First-principles data

According to r²SCAN+U, Ca5 Cu1 O6 [C2/m, No. 12] has a mean atomic volume of 13.1 Å³/atom. At the hybrid DFT (HSE06) level, C1 Ge3 Sn4 [Amm2, No. 38] shows a mean atomic volume of 25.6 Å³/atom. At the r²SCAN+rVV10 level, C<sub>13</sub>H<sub>12</sub>N<sub>2</sub>O<sub>2</sub> [P2<sub>1</sub>, No. 4] shows a mean atomic volume of 9.0 Å³/atom. At the DFT (r2SCAN) level, GaN (gallium mononitride) [Pm-3n, No. 223] shows a mean atomic volume of 13.9 Å³/atom. When GaN (P63mc) is measured, the volume is 11.52 Å³/atom (diffraction). At the r²SCAN+rVV10 level, Cs3Bi5Cu2S10 [Pnnm] shows a mean atomic volume of 27.3 Å³/atom. In the lab, it shows a volume of 27.72 Å³/atom (diffraction). According to DFT (r2SCAN), C3 Ga3 Mo2 Y4 [C2/c, No. 15] has a mean atomic volume of 17.4 Å³/atom. At the PET-OMat-S (machine-learned potential) level, Ni1 Pd6 Sn1 [P4/mmm, No. 123] shows a mean atomic volume of 15.4 Å³/atom. At the DFT (PBEsol) level, MgSnO3 [Cmcm] shows a mean atomic volume of 10.9 Å³/atom. According to DFT (r2SCAN), ordered Hf<sub>0.5</sub>Ti<sub>0.5</sub>Al [P4/mmm, No. 123] has a mean atomic volume of 17.4 Å³/atom. At the LAK level, Al1 C4 Hf1 Zr2 [Pmmm, No. 47] shows a mean atomic volume of 12.5 Å³/atom. According to optB88-vdW, ordered Si<sub>0.5</sub>Ge<sub>0.25</sub>Sn<sub>0.25</sub> [Fmm2, No. 42] has a mean atomic volume of 26.3 Å³/atom. According to DFT (r2SCAN), PtO2 [Pbcn] (no spin) has a mean atomic volume of 10.7 Å³/atom.